orthorhombic In2CoTeO8 (space group #65) by r²SCAN+U => plasma frequency 1.51 eV, rms Fermi velocity 2.27 ×10⁵ m/s, resistivity times mean free path 54.5 ×10⁻¹⁶ Ω m², lowest plasma frequency 1.05 eV, highest plasma frequency 2.01 eV, resistivity times mean free path along best axis 39.1 ×10⁻¹⁶ Ω m²
monoclinic In2TeS4 (space group #12), under biaxial strain of -0.75% in the (001) plane by r²SCAN+D3(BJ) => lowest optical phonon at the zone centre (negative if imaginary) -54.05 cm⁻¹
RbCeZnTe3 (space group Cmcm) by r²SCAN+rVV10 => electron density of states mass 19 m_e, effective density of conduction states at 300 K 2.1e+21 per cm³, distance to the next conduction band of its spin 0.00 eV, hole density of states mass 29 m_e, effective density of valence states at 300 K 3.9e+21 per cm³, distance to the next valence band of its spin 0.00 eV
triclinic PdLi2P4O12 (space group #2) by r²SCAN => distance to the next valence band 0.03 eV
tetragonal CuLi2NaBr4 (space group #121), lithium-site vacancy, in equilibrium with the competing phases the host would decompose into by r²SCAN+rVV10 with HSE06 band edges (remark: further charges may be stable) => formation energy with Fermi level in mid gap -0.43 eV
tetragonal GaAu2 (space group #139) by PET-OMAD-S (machine-learned potential) (remark: doubtful: it relaxed to a cell whose proportions differ from the given one's by over 8%) => energy of formation -0.12 eV/atom
Sr3BiAs (space group Pmmn), holes by r²SCAN + SOC (remark: The undoped crystal's own electrons and holes change the coefficient by 10 μV/K or more up to 10¹⁹ per cm³ at 900 K, and the second set's often at heavier doping and lower temperature too. Those values hang on the gap, and on giving electrons and holes the same relaxation time. r2SCAN usually makes a gap too narrow. HSE06 gives these bands a gap of 0.89 eV) => highest power factor over relaxation time (with a coefficient of at least 100 microvolt per K, 600 K) 8.5 ×10¹⁰ W/(m K² s)
MnP3O9 (space group P-1) by r²SCAN+U => hole mass (at 6° from a) 15 m_e, hole mass (at 6° from the normal to the ac plane) 30 m_e
monoclinic copper hydrogen selenite (space group #14) by r²SCAN+rVV10 => energy above hull 0.0 meV/atom, cohesive energy 3.74 eV/atom, density 3.97 g/cm³
ZnNiAlO4 (space group C2/c) by HSE06 => electronic permittivity 4.56, refractive index 2.14, birefringence 0.223, reflectance below the gap 0.131, electronic polarisability 8.72 Å³ per formula unit
wurtzite cadmium(II) telluride (space group #186) by HSE06 => lowest optical phonon at the zone centre (negative if imaginary) 27.36 cm⁻¹
trigonal Sn2ZrBa3O9 (space group #164), 300 K by r²SCAN => lattice thermal conductivity (a) 7.4 W/(m K), lattice thermal conductivity (b) 7.4 W/(m K), lattice thermal conductivity (c) 7.3 W/(m K)
Th6RuTe2 (space group P-62m) by r²SCAN+rVV10 => permittivity at 633 nm (ε1) -16, permittivity at 633 nm (ε2) 22
monoclinic PbH4 (space group #15), at p = 2 GPa by r²SCAN+rVV10 => volume 12.3 Å³/atom
α-quartz silicon(IV) oxide (space group #154), shear strain of +3% between the [0001] and [11-20] directions by vdW-DF-C09 => calculated smallest direct gap 6.282 eV; vs measured: unstrained SiO2 (P42/mnm): optical gap = 8.75 eV (single crystal, 290 K, optical absorption threshold)
Y3IrPtAgIn3 (space group P-6) by r²SCAN => colour CIELAB (L*) 78, colour CIELAB (a*) -1, colour CIELAB (b*) 4, colour CIELAB (C*) 4
I41/amd YSi2(001)/Pa-3 RuSe2(100) stack by r²SCAN+rVV10 => shortest distance across 2.32 Å, interface dipole 0.189 eV
Ca3Au4In7 (space group C2/m) by r²SCAN => shear modulus 24.6 GPa, Young's modulus 65.8 GPa, Poisson ratio 0.34, density 8.58 g/cm³, hydrostatic bulk modulus 66.4 GPa, universal anisotropy index 0.37
Zn2CrS4 (space group Fmm2) by HSE06 => largest spin moment on one atom 2.226 μB
BiSeAt (space group P3m1) by r²SCAN+rVV10 => calculated layer band gap 1.77 eV, calculated layer least direct gap 1.96 eV, calculated layer band gap with spin-orbit coupling 0.26 eV
sulvanite Cu3VS4 (space group P-43m), V on Cu's site by r²SCAN with HSE06 band edges => zero phonon line (electron capture at charge +1) 1.18 eV, relaxation energy (electron capture at charge +1) 0.07 eV, emission peak if radiative (electron capture at charge +1) 1.10 eV, emission width at 300 K (electron capture at charge +1) 0.14 eV
F-43m InP(111)B/F-43m AlSb(111)A stack, coincidence cell 4 by r²SCAN+rVV10 => work of separation 2.00 J/m², shortest distance across 2.37 Å, interface dipole 0.14 eV
amorphous La0.8Al0.2O1.5 on 4H-SiC by r²SCAN with hybrid band edges (remark: a learned potential made the glass; this method failed a lab check: barrier for electrons) => electron barrier 0.526 eV
tetragonal Al4ZnSi (space group #141) by PBEsol => lowest optical phonon at the zone centre (negative if imaginary) 107.2 cm⁻¹
orthorhombic FeCr14V (space group #65) by r²SCAN => site moments (V) 1.73 μB, site moments (Fe) 3.03 μB
Sr2Pd3Ge (space group R-3m) by r²SCAN => volume 20.4 Å³/atom
tetragonal InAu6 (space group #123) by r²SCAN => volume 19.4 Å³/atom
CaPbF6 (space group R-3) by PBEsol (remark: doubtful: it relaxed to a cell whose proportions differ from the given one's by over 8%; without LO-TO splitting) => top optical phonon 546 cm-1
MnP-type platinum monosilicide by HSE06 => bulk modulus in HSE06 197 GPa, shear modulus in HSE06 80.3 GPa, Young's modulus in HSE06 212 GPa
AgTaO3 (space group R-3c) by r²SCAN with HSE06 band edges => p type limit above valence band 0.96 eV, n type limit below conduction band 1.74 eV
tetragonal RuNi2Y3 (space group #123) by r²SCAN => volume 19.3 Å³/atom
SrCa2 (space group I4/mmm) by r²SCAN => permittivity at 633 nm (ε1) -9.0, permittivity at 633 nm (ε2) 4.0